Simulation summary

Calculations on Ir2HgGa in Fm-3m with LAK yield an optical constant n at 193 nm of 2.552 and an extinction coefficient at 193 nm of 2.388.

With r2SCAN+rVV10, we obtain for Ba6PdS5 in C2/m (at 300 K) a heat-carrier mean free path (median) of 76 nm, a median group speed of heat-conducting phonon modes of 1.9 km/s and a median τph (heat carriers) of 37 ps.

With r2SCAN, we obtain for hexagonal In₅Zn in P6̄m2, #187 an unscreened Drude plasma energy of 9.08 eV, a minimum Drude plasma frequency over polarization directions of 8.50 eV, a lowest plasmon energy of 11.11 eV, a plasmonic FOM (−Re ε/Im ε) at 633 nm of 3.7, a total solar absorptance of an opaque surface of 8 % and a visible transmittance T_vis at a film thickness of 10 nm of 15 %.

With r2SCAN, we obtain for orthorhombic GaFeMn in Pnma, #62 a DOS at EF of 0.40 per eV per atom.

With r2SCAN, we obtain for monoclinic AlPd₆Mg₃ in P2₁/m, #11 a V/N of 15.2 A^3/atom.

When unstrained HfO2 (P21/c) is measured, the volume is 11.53 Å³/atom (diffraction). Calculations on monoclinic HfO2 in P21/c (-2.4% uniaxial strain along [100]) with PBEsol yield a V/N of 11.1 A^3/atom.

With r2SCAN with HSE06 band edges, we obtain for ZrPd₃ on a Ga₂AsSb(001) substrate (remark: this method failed its lab check) a φBn of 0.10 eV and a φBp of 0.31 eV.

Calculations on hexagonal Co₇Y₂B₃ in P6/mmm, #191 with r2SCAN yield a density ρ of 7.48 g cm⁻³.

With r2SCAN+rVV10, we obtain for a (110)-oriented orthorhombic InNaK₂Sb₂ surface in Cmce, #64 (outermost layer K, subsurface Sb and In) a change in distance of the outermost K atoms from the slab midplane on relaxation of -0.05 angstrom.

With r2SCAN+rVV10, we obtain for C22H12F8N6NiO2 in P-1 a V/N of 9.7 A^3/atom.

With r2SCAN+rVV10, we obtain for monoclinic C₅H₇Cl₄N₂Sb in P2₁/c, #14 a principal EFG component Vzz at the Sb site of -20.0 ×10²¹ V/m², an asymmetry parameter of the electric field gradient at Sb of 0.27, an absolute value of eQV_zz/h at the antimony nucleus of 263 MHz and a highest Sb NQR frequency of 77.8 MHz.

Calculations on orthorhombic Li₂Ge₂O₅ in Ccc2, #37 with HSE06 yield a calculated E_gap of 5.33 eV.

With r2SCAN, we obtain for hexagonal ZnEuSi in P6₃/mmc, #194 a heat of formation of -0.58 eV atom⁻¹.

With r2SCAN+rVV10, we obtain for monoclinic Sn₃PuLi₂Se₆ in C2/m, #12 a density of states effective mass for electrons of 5.3 m_e, a 300 K effective density of conduction-band states NC of 3e+20 per cm³, a CB1–CB2 separation within the CBM spin channel of 0.14 eV, a hole effective mass of 1.1 m_e, a density-of-states mass md* for holes of 1.8 m_e and a valence-band effective DOS at 300 K of 5.9e+19 per cm³.

With r2SCAN+rVV10, we obtain for trigonal SnDyCsI₆ in P312, #149 an electron band mass of 2.20 m_e.

With r2SCAN, we obtain for orthorhombic Pt₂Ge₃ in Pnma, #62 (remark: another defect is cheaper) a minimum swap energy ΔE_swap over pairs of unlike atoms of 2.72 eV.

Calculations on BaRuI6 in P-31m with r2SCAN yield a V/N of 48.1 A^3/atom.

With HSE06, we obtain for substitutional gold on the aluminum site in amorphous Al₄₀O₆₀ (arithmetic mean over sites) (remark: this method failed its lab check; a learned potential made the glass; only 3 of 6 sites gave a value) an effective Hubbard correlation energy U of the defect in the 0 charge state of 1.70 eV.

Calculations on orthorhombic AlCuSr₂O₅ in Ima2, #46 (wavelength: 555, thickness: 200) with r2SCAN yield a minimum ħω_p over polarizations of 1.54 eV, a ratio of the second-largest to the largest principal plasma energy of 0.99, a reflectivity at 555 nm of 24 %, a plasmonic FOM (−Re ε/Im ε) at 555 nm of 0.00, a L* of 58 and an a* (+ red, − green) of -2.

Calculations on dehydrated K-natrolite (Al₂K₂Si₃O₁₀) with r2SCAN (remark: signs depend on the cell's orientation) yield a d33 (SHG) of -0.14 pm/V, a d31 (SHG) of 0.07 pm/V and a d32 (SHG) of 0.02 pm/V.

Calculations on orthorhombic Ba₃SbP in Cmmm, #65 with r2SCAN+rVV10 yield a V/N of 41.4 A^3/atom.

With r2SCAN, we obtain for Ti2MoFe6 in P-62m a shear modulus μ of 92 GPa and a Young's modulus of 232 GPa.

Calculations on rhombohedral NbTi₃S₆ in R3̄, #148 with r2SCAN yield an average spin moment per Nb atom including induced moments of 1.13 μB.

With r2SCAN+rVV10, we obtain for stannite-type ZnCu₂GeTe₄ an orientation-averaged linear CTE (100 K) of 5.9 10⁻⁶/K, an orientation-averaged linear CTE (200 K) of 8.8 10⁻⁶/K, an orientation-averaged linear CTE (300 K) of 9.6 10⁻⁶/K, an orientation-averaged linear CTE (400 K) of 9.9 10⁻⁶/K, an orientation-averaged linear CTE (500 K) of 10.0 10⁻⁶/K and an orientation-averaged linear CTE (700 K) of 10.2 10⁻⁶/K.